Computed values

Cd₄SeTe₄Zn [Cm]; HSE; a 14.97 angstrom; b 4.519 angstrom; cell length c 11.06 angstrom; density 5.622 g cm⁻³; mean nearest-neighbour distance 2.702 angstrom; lattice angle β of the conventional cell 119.3 degrees
BaO₆SrWZn [F4̄3m]; HSE; a 8.037 angstrom; density 7.295 g cm⁻³; mean nearest-neighbour distance 2.117 angstrom
InGaSe2Te [Cm], -0.75% biaxial strain in the (001) plane; r2SCAN+D3(BJ); a 6.922 angstrom; b 3.999 angstrom; cell length c 20.06 angstrom; density 5.661 g cm⁻³; mean nearest-neighbour distance 2.551 angstrom; d_min(Ga–first shell) 2.327 angstrom
Hf₂InN [P6₃/mmc], under biaxial strain of +1% in the (112̄0) plane; r²SCAN; a 3.254 angstrom; cell length c 14.92 angstrom; density 11.88 g cm⁻³; mean nearest-neighbour distance 2.461 angstrom; d_min(Hf–first shell) 2.247 angstrom; largest Hf–ligand distance in the first coordination shell 2.267 angstrom [observed: unstrained Hf2InN (Cr2AlC type, P63/mmc): c = 14.74 Å]
F₃InNb [Pm3̄m]; r²SCAN; a 4.293 angstrom; density 5.554 g cm⁻³; mean nearest-neighbour distance 2.325 angstrom
Ba3Ti2O7 [Fmm2], at 2.5 GPa; GGA-PBEsol; a 5.601 angstrom; b 20.99 angstrom; cell length c 5.603 angstrom; density 6.250 g cm⁻³; mean nearest-neighbour distance 2.131 angstrom; largest Ba–ligand distance in the first coordination shell 2.842 angstrom
cubic SrTiO3 [Pm-3m]; HSEsol; a 3.864 angstrom [observed: a = 3.905 Å (cubic perovskite, above 105 K)]
Cd₇HgS₇Se [R3m], +1% uniaxial deformation along [0001]; r²SCAN; a 4.173 angstrom; cell length c 82.92 angstrom; density 5.144 g cm⁻³; mean nearest-neighbour distance 2.561 angstrom; d_min(Se–first shell) 2.646 angstrom; largest Se–ligand distance in the first coordination shell 2.662 angstrom
Ge₆Y₅ [Cmmm]; r²SCAN; a 3.972 angstrom; b 29.02 angstrom; cell length c 4.263 angstrom
Ge2NiCl6 [P-3]; rVV10; a 6.673 angstrom; cell length c 5.647 angstrom; mean distance between the chlorine site and the 2 closest atoms 2.480 angstrom
CF₅NS₂ [P1̄], under an applied pressure of 3 GPa; HSE06+D3; a 4.607 angstrom; b 6.898 angstrom; cell length c 7.358 angstrom; density 2.645 g cm⁻³; mean nearest-neighbour distance 1.489 angstrom; d_min(F–first shell) 1.567 angstrom [observed: CF5NS2 (P-1): a = 4.851, b = 7.407, c = 7.946 Å (single crystal, low-temperature single-crystal X-ray diffraction, on the paper's own axes)]
KI [Fm-3m]; GGA-PBE; a 7.182 angstrom [observed: a = 7.05 Å (298 K)]
Mn2Mo3O8 [P63mc]; r2SCAN0; a 5.742 angstrom; cell length c 10.286 angstrom [observed: a = 5.801, c = 10.273 Å (298 K, X-ray powder diffraction)]
Co₂NiRu [P6̄m2], In substituting for Ru (In_{Ru}), site fraction 1/9; r²SCAN; a 2.574 angstrom; cell length c 8.235 angstrom; mean dopant-site bond length (CN = 12) 2.645 angstrom; change in cell volume per atom 1.746 %
AuCu₂GaS₄ [I4̄2m]; r²SCAN; a 5.410 angstrom; cell length c 10.45 angstrom
Cd3As2 [I41/acd]; GGA-PBEsol; a 12.599 angstrom; cell length c 25.439 angstrom [observed: a = 12.633, c = 25.427 Å (low-temperature tetragonal, ordered defect antifluorite, single crystal, 100 K, single-crystal X-ray diffraction)]
zeta-Nb₂O₅; r²SCAN; a 12.80 angstrom; b 4.892 angstrom; cell length c 5.575 angstrom [observed: a = 12.73 Å (crystal structure determination, on the paper's own axes)]
AlGa₂N₂P [P3m1]; r²SCAN; a 3.362 angstrom; cell length c 8.458 angstrom; density 4.520 g cm⁻³; mean nearest-neighbour distance 2.018 angstrom
Br₅ClCs₂Ta [I4mm], I substituting for Cl (I_{Cl}), site fraction 1/4; r²SCAN; a 7.682 angstrom; cell length c 10.83 angstrom; average distance from the dopant site to its nearest neighbor 2.786 angstrom; change in cell volume per atom 1.733 %
Co₈Ta₂TiW [P4̄m2], under an applied pressure of 8 GPa; r²SCAN; a 4.696 angstrom; cell length c 6.631 angstrom; density 12.10 g cm⁻³; mean nearest-neighbour distance 2.466 angstrom; d_min(Co–first shell) 2.335 angstrom; largest Co–ligand distance in the first coordination shell 2.361 angstrom
skutterudite CoP₃; DFT-LDA; a 7.593 angstrom [observed: a = 7.707 Å]
Ge₄Pt₃Sr₂Zn [P4̄m2]; r²SCAN; a 4.401 angstrom; cell length c 10.20 angstrom; density 9.385 g cm⁻³; mean nearest-neighbour distance 2.696 angstrom
Al₂CaO₄ [P2₁/m], Pb substituting for Al (Pb_{Al}) (site 1 of 2), site fraction 1/8; HSE; a 5.739 angstrom; b 3.823 angstrom; cell length c 7.194 angstrom; mean dopant-site bond length (CN = 6) 2.238 angstrom; change in cell volume per atom 7.130 %
o-PSi; HSEsol; a 3.495 angstrom; b 20.369 angstrom; cell length c 14.022 angstrom [observed: a = 3.526, b = 20.563, c = 13.666 Å (single crystal, 293 K, single-crystal X-ray diffraction, on the paper's own axes)]
As₄Ga₅Sb [Cm], Al substituting for Ga (Al_{Ga}) (site 2 of 5), site fraction 1/15; r²SCAN; a 7.054 angstrom; b 4.077 angstrom; cell length c 16.80 angstrom; mean dopant-site bond length (CN = 4) 2.473 angstrom; change in cell volume per atom -0.123 %
NbIrGa5 [P4/mmm], at 5 GPa; r²SCAN; a 4.155 angstrom; cell length c 6.409 angstrom; density 9.511 g cm⁻³; mean nearest-neighbour distance 2.571 angstrom; d_min(Ga–first shell) 2.494 angstrom; largest Ga–ligand distance in the first coordination shell 2.938 angstrom
CoCrTi₂ [P4/mmm]; r²SCAN; a 2.970 angstrom; cell length c 6.005 angstrom
C₂MoTa₃ [P3m1]; r²SCAN; a 3.103 angstrom; cell length c 9.711 angstrom
Co₂Ge₂Lu [I4/mmm]; r²SCAN; a 3.877 angstrom; cell length c 9.994 angstrom; density 9.687 g cm⁻³; mean nearest-neighbour distance 2.444 angstrom; d_min(Ge–first shell) 2.301 angstrom; largest Ge–ligand distance in the first coordination shell 2.517 angstrom
SiZr₂ [I4/mcm], -2.4% uniaxial deformation along [110]; r²SCAN; a 6.572 angstrom; cell length c 5.325 angstrom; density 6.084 g cm⁻³; mean nearest-neighbour distance 2.763 angstrom; d_min(Zr–first shell) 2.791 angstrom; largest Zr–ligand distance in the first coordination shell 3.551 angstrom [observed: unstrained SiZr2 (C16 tetragonal, I4/mcm): density 5.96 g/cm³; unstrained SiZr2 (CuAl2 type, I4/mcm): a = 6.568 Å]
Ge₁₁Si [Pm]; r²SCAN; a 6.915 angstrom; b 4.001 angstrom; cell length c 9.782 angstrom
BPt₂ [P6₃/mmc]; r2SCAN-L; a 2.956 angstrom; cell length c 10.389 angstrom